Computed values

ScPtPdIn intermetallic [F4̄3m] by PBEsol+DMFT => maximum long-time d-shell magnetic moment in the paramagnetic phase 0.016 Bohr magnetons, max. instantaneous d moment 0.697 Bohr magnetons, mass enhancement factor 1.006
L12 Mn3Ge [Pm-3m], +2% biaxial strain in the (001) plane by HSEsol => calculated band gap 0.00 eV; vs measured: unstrained Mn3Ge (phase not stated): band gap 0 eV (a metal, no gap)
BaSrAu4 [P6/mmm] by HSE06 => calculated band gap 0.00 eV
barium niobium oxide (Ba₃Nb₂O₇) [I4/mmm] by r²SCAN => reflectance (λ = 450 nm) 7 %, reflectance (λ = 550 nm) 1 %, reflectance (λ = 633 nm) 19 %, reflectance (λ = 650 nm) 49 %
beryllium zinc cadmium telluride (BeZn₂CdTe₄) [P4̄2m] by PBEsol => Debye temperature derived from elastic moduli 220.8 K
Fe₂RhPt₃ intermetallic [Cmmm] by r²SCAN => ratio of absorption cross-section to particle volume for a small sphere suspended in water at wavelengths of 400 to 700 nm 10 μm²/μm³, ratio of absorption cross-section to particle volume for a small sphere suspended in water at wavelengths of 700 to 1350 nm 3.5 μm²/μm³
zirconium telluride (Zr₅Te₄) [I4/m], Cd_{Zr} (12-fold site), substituted fraction x = 1/15 by r²SCAN => density of states N(E) averaged over approximately E_F ± 0.4 eV 0.549 states/eV per atom
Ca2La4Ni3N6 [I4/mmm] by r²SCAN => V/N 16.8 Å³ per atom
ZnₓCd₁₋ₓTe (x = 0.0625)/MgTe heterojunction, coherently strained to (001)-oriented MgTe by HSE06+SOC => CBO (MgTe − Zn₀.₀₆₂₅Cd₀.₉₃₇₅Te) 0.987 eV, VBO (Zn₀.₀₆₂₅Cd₀.₉₃₇₅Te − MgTe) 0.734 eV, calculated band gap of Zn₀.₀₆₂₅Cd₀.₉₃₇₅Te 1.282 eV, calculated band gap of MgTe 3.003 eV
iron gallium selenide (FeGa₂Se₄) [P4̄2m] by HSE12s (remark: not the ground state) => maximum local spin moment 3.629 Bohr magnetons
Ca2Y4SO7 [R3m] by PBEsol (remark: without LO-TO splitting) => highest-frequency Γ mode without LO–TO splitting 518 cm-1
P2₁2₁2₁ Ag₂SiO₃(011) covered by P6̄m2 MoP(101̄1) by r2SCAN+rVV10 (remark: this method failed a lab check: work of separation) => work of separation 2.30 J/m²
K₂SrTc₂O₅F₂ [P2₁/m] by HSE06 => calculated band gap 2.86 eV
AlSiP [R3m] by r²SCAN => slope of the CB edge energy vs. temperature at T = 300 K in a fixed cell -0.14 meV/K, zero-point shift ΔE_CBM excluding lattice expansion -41 meV, electron–phonon renormalisation of the conduction band minimum at 300 K with fixed lattice parameters -67 meV
ordered In₀.₅Al₀.₅N [Pna2₁], C_{N}, 4a site at (0.1, 0.15, 0.41) by r2SCAN with HSE06 band edges => number of unpaired electrons per defect of charge +1 2, number of unpaired electrons per defect of charge 0 1, number of unpaired electrons per defect of charge -1 0.00
Ti₂Mn intermetallic [Cmcm] by r²SCAN => magnetic moment 0.00 Bohr magnetons per atom
tungsten germanide (W₅Ge₃) [I4/mcm] by r²SCAN (remark: metallic, and in good metals electrons carry most of the heat) => Pugh's ratio B/G 2.64, longitudinal sound velocity v_L 4.96 km/s, transverse elastic wave velocity v_t 2.49 km/s, average sound speed v_avg 2.79 km/s, Debye temp. 336 K, minimum lattice thermal conductivity 0.91 W/m·K
BaSbSe₂F [P1̄] by strained cells' levels (r2SCAN, without spin-orbit coupling) => DP constant for holes 0.4 eV
hafnium gallium silicide (Hf₄GaSi₃) [Pmm2] by r²SCAN => bulk modulus K 153 GPa
perovskite KNiF3 [Pm-3m] by r2SCAN+U => shear modulus 46.1 GPa, Young's modulus E 117 GPa, Poisson's ratio ν 0.27, crystallographic density D_x 3.97 g cm⁻³, inverse volume compressibility 86.0 GPa, universal anisotropy index (5G_V/G_R + K_V/K_R − 6) 0.23; vs measured: shear modulus 45.6 GPa (VRH average of elastic constants of Rousseau et al.), Poisson's ratio 0.273 (perovskite, 298 K, Hill average of measured single-crystal constants, ultrasonic pulse), density 3.99 g/cm³ (perovskite), bulk modulus 85.1 GPa (adiabatic)
TlFe(BO₃)₂(101̄4) slab [R3̄], on: cation by r2SCAN+U => adsorption energy of CO at a cation site -0.43 eV
yttrium rhodium arsenide (Y₂RhAs) [Amm2] by r²SCAN => ħω_p 0.96 eV, Fermi-surface rms average of v_F 2.76 ×10⁵ m/s, bulk resistivity × electron mean free path 165 ×10⁻¹⁶ Ω m², smallest principal plasma frequency 0.56 eV, largest intraband plasma frequency 1.11 eV, resistivity–mean free path product along the best axis 114 ×10⁻¹⁶ Ω m²
beta-gallium(III) selenide, Ce_{Ga}, 4a site at (0.03, 0.25, 0.5) by r2SCAN with HSE06 band edges => 300 K emission peak width (FWHM) for capture of a CBM electron by the +1 charge state 0.29 eV
TlPbSbBr₆ [P3̄1c] by r2SCAN+rVV10 => formation enthalpy -0.82 eV per atom